{"compound": "hexagonal Sn₂InAg", "space_group": "P-6m2", "method": "PBEsol", "volume per atom [Å³/atom]": 25.4}
{"compound": "antifluorite Mg₂Si", "method": "HSE06", "computed lowest direct bandgap [eV]": 2.54, "observed": "smallest direct gap = 2.17 eV"}
{"compound": "Zn4InGaO7", "space_group": "P63/mmc", "method": "r2SCAN+rVV10 with independent particles and HSE06's gap, at 589 nm", "optical birefringence at λ = 589 nm (provided ħω is below the direct bandgap)": 0.007, "refractive index at 589 nm (for photon energies below the direct gap)": 1.99}
{"compound": "graphite (C)", "space_group": "P63/mmc", "system": "at 2 GPa", "method": "HSEsol", "computed VBM–CBM gap [eV]": 0.00, "observed": "C (graphite, P63/mmc) at ambient pressure: band gap = 0.0 eV (0 K)"}
{"compound": "KAgO", "space_group": "Cmme", "method": "r2SCAN", "volume per atom [Å³/atom]": 19.9, "observed": "KAgO (I-4m2): volume = 22.34 Å³/atom (diffraction)"}
{"compound": "trigonal AgTmTe₂", "space_group": "P-3m1", "method": "HSEsol", "formation energy per atom [eV/atom]": -1.06}
{"compound": "orthorhombic SnNb₂TiH₂(100)", "space_group": "Ama2", "method": "r2SCAN+rVV10", "surface energy σ [J m⁻²]": 2.07}
{"compound": "rhombohedral BiAsSeTe₂", "space_group": "R3m", "system": "two-dimensional structure, 2 layers", "method": "PBE+D3(BJ)", "cleavage energy Ecl [J m⁻²]": 0.48}
{"compound": "tetragonal SnZnK₂Se₄", "space_group": "I-4", "method": "r2SCAN", "net spin moment [Bohr magnetons per atom]": 0.00}
{"compound": "cubic Pt₂Cd₂O₇", "space_group": "Fd-3m", "system": "compare: mixture", "method": "PBEsol", "V_PBEsol [Å³/atom]": 11.66, "PBEsol formation energy [eV/atom]": -0.795}
{"compound": "trigonal Mg₃Li₂C₉Cl₈", "space_group": "P-3m1", "method": "r2SCAN+rVV10", "crystal density [g/cc]": 2.19, "signed distance to the hull of all other phases (positive above) [meV atom⁻¹]": 26, "cohesive energy [eV/atom]": 5.30, "total density of states (TDOS) at EF [per eV per atom]": 0.00}
{"compound": "hexagonal InAg", "space_group": "P-6m2", "method": "PET-MAD-S 1.6 (machine-learned potential)", "lowest zone-centre optic mode frequency (negative when imaginary) [cm-1]": 70.40}
{"compound": "cubic TiFeLaSrO₆", "space_group": "F-43m", "method": "r2SCAN+U", "highest magnetic moment on any atom [μB]": 3.97, "saturation magnetization [T]": 0.00, "energy gain of the FM state over the most stable alternative spin configuration [meV per magnetic atom]": -22}
{"compound": "LiSc2AuSn2", "space_group": "I-42d", "method": "r2SCAN", "crystal density [g/cc]": 6.73, "cohesive energy [eV/atom]": 3.87, "total density of states (TDOS) at EF [per eV per atom]": 0.177}
{"compound": "monoclinic PaO₅I", "space_group": "P2₁", "method": "r2SCAN", "net spin moment [Bohr magnetons per atom]": 0.00}
{"compound": "tetragonal Ta₃B₂", "space_group": "P4/mbm", "method": "PBEsol", "PBEsol (∂P/∂T)_V at 300 K [MPa/K]": 4.06, "absolute value of the average CLTE at 300 K, calculated with PBEsol [ppm/°C]": 5.0}
{"compound": "CoFeO₄", "system": "two-dimensional structure", "method": "PBE+U", "DOS within ~0.2 eV of EF [states/eV per atom]": 0.394, "degree of spin polarisation around EF [%]": 66.53, "highest spin moment of any atom [μB]": 3.685}
{"compound": "HfFeIr2", "space_group": "P4/mmm", "system": "no spin", "method": "r2SCAN", "crystal density [g/cc]": 17.69, "cohesive energy [eV/atom]": 6.71, "total density of states (TDOS) at EF [per eV per atom]": 1.39}
{"compound": "tetragonal Ga₁₀ScLu₅O₂₄", "space_group": "I-4c2", "method": "a learned potential, harmonic, on a structure that the potential relaxed and DFT didn't", "wavenumber of the lowest-lying q = 0 optical phonon computed with an ML potential (negative for an unstable mode) [cm-1]": 85, "MLIP highest zone-center phonon frequency without the non-analytical correction [cm-1]": 789, "lowest cell-doubling zone-boundary phonon frequency (MLIP, imaginary modes shown as negative) [cm-1]": 80, "MLIP minimum phonon frequency ω_min (negative if imaginary, otherwise 0) [cm-1]": 0, "highest phonon wavenumber calculated with a machine-learning force field [cm-1]": 789, "average vibrational frequency calculated with a machine-learned force field [cm-1]": 376}
{"compound": "rock-salt KCl", "space_group": "Fm-3m", "method": "PBEsol", "isotropic shear modulus μ (Hill approximation) [GPa]": 10.01, "Young's modulus E in the Hill approximation [GPa]": 25.48, "second-order elastic constant C11 [GPa]": 43.54, "second-order elastic constant C12 [GPa]": 6.16, "second-order elastic constant C44 [GPa]": 6.42, "observed": "shear modulus = 9.3 GPa, Young's modulus = 24.25 GPa (NaCl structure, polycrystal, 298 K, Voigt-Reuss-Hill average of single-crystal constants, from single-crystal elastic constants), C11 = 40.5 GPa (298 K, isothermal), C12 = 6.9 GPa (cubic, single crystal, 298 K, adiabatic), C44 = 6.3 GPa (cubic, single crystal)"}
{"compound": "tetragonal Zr₂Sc₂As₃S", "space_group": "P4/mmm", "method": "r2SCAN", "G-modulus [GPa]": 65, "tensile modulus [GPa]": 162}
{"compound": "alpha-Be₃N₂", "method": "r2SCAN+rVV10", "crystal density [g/cc]": 2.75, "signed distance to the hull of all other phases (positive above) [meV atom⁻¹]": -1242, "cohesive energy [eV/atom]": 5.51, "observed": "density = 2.71 g/cm³ (printed as specific gravity)"}
{"compound": "NaCaNi4As4", "space_group": "P4/nmm", "method": "r2SCAN+rVV10", "net spin moment [Bohr magnetons per atom]": 0.00}
{"compound": "orthorhombic Cu₂Sr₂O₅", "space_group": "Cmcm", "method": "r2SCAN", "computed VBM–CBM gap [eV]": 0.00}
{"compound": "NaHF2", "space_group": "P63/mmc", "method": "rev-vdW-DF2", "formation energy per atom [eV/atom]": -2.05, "observed": "NaHF2 (R-3m): formation enthalpy = -920.5 kJ/mol (298.15 K, evaluated thermochemical table)"}
{"compound": "trigonal AlCaKF₆", "space_group": "P312", "method": "r2SCAN", "volume per atom [Å³/atom]": 15.9}
{"compound": "alpha-NaSbS₂", "system": "temperature: 300, bands: hse06, carriers: holes, doping: 19", "method": "strained cells' stresses (r2SCAN)", "longitudinal elastic constant cl (input to AMSET) [GPa]": 48}
{"compound": "orthorhombic Bi₂Mn₂Ba", "space_group": "Pnma", "method": "r2SCAN+rVV10", "formation energy per atom [eV/atom]": -0.49}
{"compound": "Ti2ZnB2", "space_group": "P4/mbm", "method": "r2SCAN", "formation energy per atom [eV/atom]": -0.66}
{"compound": "orthorhombic MnK₂O₂", "space_group": "Immm", "method": "r2SCAN", "signed distance to the hull of all other phases (positive above) [meV atom⁻¹]": 53}
{"compound": "cubic Pt₄PuGe₁₂", "space_group": "Im-3", "method": "PBEsol", "highest magnetic moment on any atom [μB]": 5.14, "saturation magnetization [T]": 0.00, "abs((N_↑ − N_↓)/(N_↑ + N_↓)) at EF [%]": 0.0, "energy gain of the FM state over the most stable alternative spin configuration [meV per magnetic atom]": -13}
{"compound": "YPtSb", "space_group": "F-43m", "system": "at 0.5 GPa", "method": "WC", "computed minimum direct band gap [eV]": 0.356, "observed": "YPtSb (F-43m) at ambient pressure: band gap = 0.16 eV (high-temperature resistivity)"}